Task: estimate the DFT (r2SCAN) result for Pt5Sb in Cmmm.
Answer: stiffness coefficient c11 256 GPa, stiffness coefficient c12 228 GPa, stiffness coefficient c13 209 GPa, stiffness coefficient c22 254 GPa, stiffness coefficient c23 194 GPa and stiffness coefficient c33 270 GPa

Task: estimate the DFT (r2SCAN) result for orthorhombic GdReB4 in Pbam, no. 55.
Answer: Gd 5d PDOS at EF (states/eV/Gd atom) 0.23, Gd 4f PDOS at EF (states/eV/Gd atom) 0.066, Re 5d PDOS at EF (states/eV/Re atom) 0.83 and B 2p PDOS at EF (states/eV/B atom) 0.078

Q: What does DFT (r2SCAN) give for LaMg9Al3 in C2/m?
A: The number of interstitial electrons per formula unit is 0.71.

Q: What does WC give for Zn2Si2P3Sb in C2 (remark: doubtful: it includes the strain energy of another functional's geometry)?
A: The enthalpy of formation is -0.19 eV/atom.

Task: estimate the DFT (r2SCAN) result for tetragonal La4YMg5 in P4/mmm, no. 123.
Answer: magnetic polarization J 0.001 T and degree of spin polarisation at the Fermi energy -3 %

Task: estimate the DFT (r2SCAN) result for monoclinic Sr2Ni2Zn in C2/c, no. 15.
Answer: wavelength of the dip in reflectivity 450 nm and R_min at the reflectivity dip 47 %

Task: estimate the SevenNet-l3i5+D3(BJ) (machine-learned potential) result for trigonal Be3Hg2ZnTe6 in P3m1, no. 156.
Answer: enthalpy of formation -0.18 eV/atom

As measured, GaN (P63mc) has a shear modulus of 123 GPa (isotropic average of measured elastic constants). As measured, GaN (hexagonal, P63mc) has a Young's modulus of 305 GPa (Voigt average of measured single-crystal stiffnesses).
Task: estimate the DFT (r2SCAN) result for tetragonal GaN in P4_2/mnm, no. 136.
Answer: shear modulus G 94 GPa and Young's modulus of elasticity 241 GPa

Q: What does DFT (r2SCAN) give for tetragonal AlOsO4 in I4_1md, no. 109?
A: The average spin moment per Os atom including induced moments is 2.45 μB.

Q: What does DFT (r2SCAN) give for monoclinic Ac5Pd2O12 in C2/m, no. 12?
A: The shear modulus G is 48 GPa and the Young's modulus of elasticity is 128 GPa.

Task: estimate the r2SCAN+U result for NaYbCu2F8 in I422.
Answer: magnetic polarization J 0.081 T

Q: What does DFT (r2SCAN) give for monoclinic Na3AgPu2S6 in C2/m, no. 12?
A: The calculated smallest valence-to-conduction band separation at the same k-point is 0.51 eV and the calculated Eg (with SOC) is 0.37 eV.

Q: What does DFT (r2SCAN) give for Ti3Ru4Ni2Al3 in P-3m1 (P-3m1 order with 67% unlike pairs)?
A: The enthalpy of formation is -0.81 eV/atom.

Task: estimate the DFT (LDA) result for monoclinic As2SSe2 in C2/m, no. 12 (pressure: 2 GPa).
Answer: median ħω of optical transitions 2.427 eV

Q: What does hybrid DFT (HSE06) give for B2PAs in I-42d (-4.5% uniaxial strain along [110], other dimensions held)?
A: The calculated smallest direct gap is 1.442 eV.

Task: estimate the r2SCAN+rVV10 result for tetragonal HgThMoSe6 in P-4, no. 81.
Answer: mass per unit volume 6.26 g/cm³, decomposition energy (negative if stable) 446 meV per atom, cohesive energy (E_coh) 3.82 eV/atom and density of states at the Fermi level 0.43 per eV per atom

Task: estimate the DFT (r2SCAN) result for Sr2Ag3Sn6 in P-62m.
Answer: DOS at EF 0.36 per eV per atom

Q: What does r2SCAN+rVV10 give for triclinic C18H14O in P-1, no. 2?
A: The splitting of the top two valence bands is 0.11 eV.

Task: estimate the r2SCAN + SOC result for tetragonal CaTe2 in I4/mcm, no. 140 (remark: The undoped crystal's own electrons and holes change the coefficient by 10 μV/K or more up to 10¹⁸ per cm³ at 300 K, up to 10¹⁹ at 600 K and up to 10²⁰ at 900 K, and the second set's often at heavier doping and lower temperature too. Those values, of which some even have their sign reversed, hang on the gap, and on giving electrons and holes the same relaxation time. r2SCAN usually makes a gap too narrow. HSE06 gives these bands a gap of 0.58 eV).
Answer: S (undoped, 300 K) -18 uV/K, S (undoped, 600 K) -56 uV/K and S (undoped, 900 K) -58 uV/K

Task: estimate the DFT (r2SCAN) result for Ba3SiS4O in R3m (at 2 GPa).
Answer: calculated band gap 3.26 eV

Task: estimate the DFT (r2SCAN) result for cubic Laves phase TmIr2.
Answer: compression modulus 224 GPa

Q: What does r2SCAN+rVV10 give for rhombohedral Rb2K2HgSb2 in R-3m, no. 166?
A: The volume is 45.4 Å^3/atom.

Task: estimate the DFT-PBEsol result for cubic ordered Sr0.75Ca0.25O in Pm-3m, no. 221.
Answer: VRH shear modulus G 63.42 GPa, Hill-averaged Young's modulus 156.5 GPa, C11 193.9 GPa, C12 49.92 GPa and C44 58.28 GPa

Task: estimate the DFT (r2SCAN) result for Gd2AlGe2 in C2/c.
Answer: magnitude of e²qQ/h at the Al site 4.20 MHz, highest ν_NQR(Al) 1.12 MHz, electric field gradient Vzz at Ge 13.0 ×10²¹ V/m², asymmetry parameter η of the Ge EFG tensor 0.76, magnitude of e²qQ/h at the Ge site 61.5 MHz and highest ν_NQR(Ge) 9.76 MHz